Computed values

Mg$_2$AsH (#11) / DFT-r2SCAN / number of electrons in occupied 4s states per As atom 1.8 / As 4s-band center vs. VBM (occupied states) -9.96 eV / number of electrons in occupied 4p states per As atom 5.1 / As 4p-band center vs. VBM (occupied states) -1.68 eV / number of electrons in occupied 1s states per H atom 1.7 / H 1s-band center vs. VBM (occupied states) -3.44 eV
Sr$_2$ZrF$_8$ (#12) / DFT-r2SCAN / electric field gradient V$_{zz}$ at Sr 6.80 ×10²¹ V/m² / Sr quadrupolar asymmetry parameter η$_Q$ 0.85 / Sr NQCC (absolute value) 50.2 MHz / highest ν$_{NQR}$(Sr) 7.85 MHz / electric field gradient V$_{zz}$ at Zr 13.0 ×10²¹ V/m² / Zr quadrupolar asymmetry parameter η$_Q$ 0.69
C$_{16}$H$_6$F$_{10}$N$_2$ (#2) / r2SCAN+rVV10 / number of electrons in occupied 2p states per C atom 2.4 / C 2p-band center vs. VBM (occupied states) -5.86 eV / number of electrons in occupied 1s states per H atom 0.6 / H 1s-band center vs. VBM (occupied states) -4.84 eV / number of electrons in occupied 2p states per N atom 3.5 / N 2p-band center vs. VBM (occupied states) -3.81 eV
BaHBr (P4/nmm) / r2SCAN+rVV10 / modulus of elasticity in shear 19 GPa / tensile modulus 48 GPa
Na$_2$LaBiSe$_4$ (#10) / DFT-HSE06 / formation energy -1.37 eV atom⁻¹
Pd$_5$InSe(101) surface (#123), terminated by half a plane of Pd over Pd and Pd / DFT-r2SCAN / surface energy γ 1.09 J/m2
MgMnP4O12 (C2/c), at 300 K / r2SCAN+U / lattice heat conductivity 1.7 W m⁻¹ K⁻¹ / isotopically pure lattice thermal conductivity 1.7 W m⁻¹ K⁻¹ / lattice thermal conductivity at a crystallite size of 100 nm 1.5 W m⁻¹ K⁻¹ / thermal diffusivity α (lattice only) 0.81 mm²/s / C$_V$ per unit volume 2.14 MJ/(m³ K)
Sr$_4$Ge$_2$Bi$_5$ (#10) / r2SCAN+rVV10 / average Bader volume of Sr 21.0 Å^3 / average Bader volume of Ge 30.5 Å^3 / average Bader volume of Bi 41.7 Å^3
PbFCl-type zirconium oxysulfide, holes / r2SCAN + SOC / (PF/τ)_max (300 K, abs(S) ≥ 100 μV/K) 6.9 ×10¹⁰ W/(m K² s)
TlMnSbI$_6$(11-20) surface (#149), 11.3 Å thick film / DFT-r2SCAN / largest atomic spin magnetic moment 4.591 μ_B
NiB(010) [Cmcm]/GeO$_2$(100) [P4$_2$/mnm] interface / r2SCAN+rVV10 (remark: this method failed a lab check: work of separation) / work per unit area to separate the interface into two free surfaces 0.686 J/m2
Te6O11Br2 (Cmcm) / DFT-HSE06 / calculated bandgap 3.68 eV
K$_2$ZnPd$_2$O$_6$ (#12) / DFT-r2SCAN / distance to the convex hull 0.0 meV/atom / cohesive energy of the solid 3.72 eV atom⁻¹ / ρ 5.03 g/cm3
Ba4ZrSe6 (R-3c), at 600 K / r2SCAN+rVV10 / lattice heat conductivity 0.71 W m⁻¹ K⁻¹ / isotopically pure lattice thermal conductivity 0.71 W m⁻¹ K⁻¹ / lattice thermal conductivity at a crystallite size of 100 nm 0.64 W m⁻¹ K⁻¹ / thermal diffusivity α (lattice only) 0.55 mm²/s / C$_V$ per unit volume 1.30 MJ/(m³ K) / specific-heat-weighted anharmonic phonon linewidth in percent of frequency 4.4
thallium metaborate (#76) / DFT-r2SCAN / mean atomic volume 16.2 A^3/atom [observed: volume 15.91 Å³/atom (diffraction)]
FrPu$_2$F$_8$ (#12) / DFT-r2SCAN / Pu–F nearest-neighbor distance 2.29 Å / Fr–F nearest-neighbor distance 3.03 Å
SrIn$_2$Sn$_2$ (#139) / DFT-r2SCAN / minimum In–In interatomic distance 2.78 Å / In–Sn nearest-neighbor distance 2.97 Å / Sr–Sn nearest-neighbor distance 3.80 Å
BaHfOS$_2$ (#123) / r2SCAN + SOC / undoped conductivity σ along lattice vector a divided by scattering time τ at 900 K 0.0014 ×10¹⁸ per Ω m s / σ$_c$/τ (undoped, 900 K) 0.00027 ×10¹⁸ per Ω m s
BiGaO$_3$ (#161) / DFT-r2SCAN / frequency of the highest polar LO mode 616 cm-1
Li4HfIrO6 (C2) / DFT-r2SCAN / energy separation to the next valence band of the same spin 0.22 eV
α-quartz-type boron arsenate, electrons / r2SCAN + SOC / thermoelectric power at 600 K and a carrier density of 1e+18 cm⁻³ -523 μV K⁻¹ / thermoelectric power at 600 K and a carrier density of 1e+19 cm⁻³ -327 μV K⁻¹ / thermoelectric power at 600 K and a carrier density of 1e+20 cm⁻³ -148 μV K⁻¹
Ga2Sn2S5 (Pna21) / DFT-r2SCAN / ratio of bulk modulus to shear modulus 1.63 / compressional wave velocity 3.47 km/s / transverse sound velocity 2.02 km/s / mean acoustic wave velocity 2.24 km/s / T$_D$ 231 K / minimal lattice thermal conductivity (k$_{min}$) 0.50 W m⁻¹ K⁻¹
Hf$_2$RuPdSb$_2$ (#122), holes / r2SCAN + SOC (remark: The undoped crystal's own electrons and holes change the coefficient by 10 μV/K or more up to 10¹⁸ per cm³ at 900 K, and the second set's often at heavier doping and lower temperature too. Those values hang on the gap, and on giving electrons and holes the same relaxation time. HSE06 gives these bands a gap of 1.12 eV) / maximum S²σ/τ at 300 K 16 ×10¹⁰ W/(m K² s) / maximum S²σ/τ at 600 K 52 ×10¹⁰ W/(m K² s) / maximum S²σ/τ at 900 K 82 ×10¹⁰ W/(m K² s)
cubic Ir1 O6 Ra2 Zn1 (Fm-3m, no. 225) / DFT-r2SCAN / Ir-projected spin moment magnitude from a calculation with spin-orbit coupling 1.04 μ_B / O-projected spin moment magnitude from a calculation with spin-orbit coupling 0.18 μ_B